{"compound": "Sr₂Cu₂Ga", "space_group": "#71", "method": "r²SCAN", "states at the Fermi level per eV per atom of its element (Sr 4d)": 0.54, "states at the Fermi level per eV per atom of its element (Cu 3d)": 0.12, "states at the Fermi level per eV per atom of its element (Ga 4s)": 0.028, "states at the Fermi level per eV per atom of its element (Ga 4p)": 1.06}
{"compound": "La₃AmO₇", "space_group": "#63", "method": "r²SCAN", "site moments (Am) [μB]": 3.96}
{"compound": "Er₃Si₅ deposited on Si(110), with segregated Ir", "method": "r²SCAN", "interface energy [J/m²]": -0.16}
{"compound": "Ba₈Y₄CuW₃O₂₄", "space_group": "#139", "method": "r²SCAN shifted to the HSE06 gap", "refractive index at long wavelengths": 2.03, "electronic permittivity": 4.14, "refractive index at 589 nm": 2.08, "birefringence at long wavelengths": 0.032, "birefringence at 589 nm": 0.043, "onset of direct absorption at 1 per μm [eV]": 3.46}
{"compound": "Sr₄ZnIn₃", "space_group": "#123", "method": "r²SCAN", "field gradient Vzz (Zn) [×10²¹ V/m²]": 1.33, "field gradient's asymmetry (Zn)": 0.00, "quadrupole coupling size (Zn) [MHz]": 3.93, "highest NQR line (Zn) [MHz]": 1.18}
{"compound": "AgHg2InSe4", "space_group": "Cm", "system": "electrons", "method": "HSE06 + SOC", "Seebeck coefficient at 900 K (doping 1e+18 per cm³) [μV/K]": -129, "Seebeck coefficient at 900 K (doping 1e+19 per cm³) [μV/K]": -126}
{"compound": "NaPb₂MnBr₈", "space_group": "#10", "method": "HSE", "sizes of the largest moments within atomic spheres (Mn) [μB]": 4.38}
{"compound": "TaFeGe", "space_group": "#62", "method": "r²SCAN", "magnetic moment [μB per atom]": 0.0}
{"compound": "MoFe₂B₄", "space_group": "#71", "method": "SevenNet-l3i5 (machine-learned potential)", "volume [Å³ per atom]": 8, "experimental value": "volume = 8.47 Å³/atom (diffraction)"}
{"compound": "amorphous Si₄₀N₄₀O₂₀", "system": "Co_Si center", "method": "HSE", "remark": "this method missed its lab check in oxides; a learned potential made the glass", "standard deviation over sites of the vertical level above valence band (charge -1 to -2) [eV]": 0.79, "standard deviation over sites of the vertical level above valence band (charge -2 to -1) [eV]": 0.52}
{"compound": "Fm-3m MgO(100) on I41/amd Mo2N(001)", "method": "r²SCAN+rVV10", "remark": "this method missed its lab check", "static permittivity of the film's bulk crystal along the normal": 9.38, "electronic permittivity of the film's bulk crystal along the normal": 3.01}
{"compound": "Cs₂ThTe₃", "space_group": "#12", "method": "r²SCAN+rVV10", "electron density of states mass [m_e]": 2.3, "effective density of conduction states at 300 K [per cm³]": 8.5e+19, "distance to the next conduction band [eV]": 0.03, "hole mass [m_e]": 2.0, "hole density of states mass [m_e]": 2.4, "effective density of valence states at 300 K [per cm³]": 9.4e+19}